Calculated properties

Formula, Symmetry, System, Theory, Remark, Result, observed
half-Heusler PdTiGe, -, -, SevenNet-0+D3(BJ) (machine-learned potential), -, minimum optical phonon frequency ω_min at the Γ point (imaginary modes negative) 178.4 cm⁻¹, -
Sc2AgAsSe2, No. 119, +1% uniaxial strain along [100], revTPSS, -, mean atomic volume 27.7 A^3/atom, -
zinc-blende CdSe, F-43m, -, DFT (r2SCAN), -, electron effective mass 0.09 m0, "CdSe (F-43m): electron mass 0.119 m_e (film, doped, 10.5 nm, 4.2 K, cyclotron resonance)"
non-crystalline As7Ge12S81, -, -, r2SCAN+rVV10, a learned potential made the glass, mean Z*_As 1.56 e; mean Z*_Ge 2.47 e; mean Z*_S -0.49 e, -
Bi4La5Te, No. 71, -, r2SCAN+rVV10, -, 11 component of the elastic stiffness tensor in Voigt notation 94.3 GPa; 12 component of the elastic stiffness tensor in Voigt notation 14.0 GPa; 13 component of the elastic stiffness tensor in Voigt notation 55.9 GPa; 22 component of the elastic stiffness tensor in Voigt notation 138 GPa; 23 component of the elastic stiffness tensor in Voigt notation 14.0 GPa; 33 component of the elastic stiffness tensor in Voigt notation 93.1 GPa, -
BeCu2SiTe4, No. 121, Ni_Cu center, DD-RSH-CAM, -, ε(+/0) − Ev 0.54 eV; donor ionization energy (+/0) 0.40 eV, -
Pd4La3Si2, No. 12, -, DFT (r2SCAN), -, formation enthalpy -0.92 eV per atom, -
Au2Zr, No. 139, "(110) slab, 7.5 Å film", DFT-PBEsol, -, γ_surf 1.33 J/m², -
CoFrF6, No. 2, -, r2SCAN+U shifted to the HSE06 gap, -, refractive index n (λ → ∞) 1.80; ε_inf 3.23; refractive index n (λ = 589 nm) 1.89; static electronic birefringence 0.020; 589 nm birefringence 0.030; constringence 9.6, -
ZrGdO4, No. 2, -, DFT (r2SCAN), -, mean atomic volume 13.9 A^3/atom, -
NbTa9O25, No. 82, -, DFT (r2SCAN), -, F_vib(50 K) 69 meV per atom; F_vib(100 K) 67 meV per atom; F_vib(200 K) 58 meV per atom; F_vib(298 K) 40 meV per atom; F_vib(600 K) -48 meV per atom; F_vib(1000 K) -220 meV per atom, -
CaHfIrAl, F-43m, -, hybrid DFT (HSE06), -, strong-absorption onset (α = 10 μm⁻¹) 2.380 eV; reflectance at 589 nm 45.13 %; refractive index n (λ = 589 nm) 5.094; extinction coefficient k at 589 nm 0.001; refractive index n (λ = 193 nm) 1.776; extinction coefficient k at 193 nm 2.727, -
PbAg2SrCl6, No. 148, -, r2SCAN+rVV10 shifted to the HSE06 gap, -, ordinary index no at 589 nm (E ⊥ c) 1.90; index of refraction for c-polarized light (589 nm) 1.93, -
Au5CuSe3, No. 11, -, r2SCAN+rVV10, -, mean atomic volume 23.1 A^3/atom, -
Zn6Ag5CuSr6, No. 189, -, BEEF-vdW, doubtful: it includes the strain energy of another functional's geometry, mixing enthalpy with respect to P-62m SrAgZn and P-62m SrCuZn -3.298 meV per atom, -
Cu2HfTe2Se, C2/m, -, DFT (r2SCAN), -, 46 component of the elastic stiffness tensor in Voigt notation 1.2 GPa, -